In the gas phase, F has an electron affinity of 328 kJ/mol as a free atom. The electron affinity of Ne is not positive, as its atom forms no stable anion.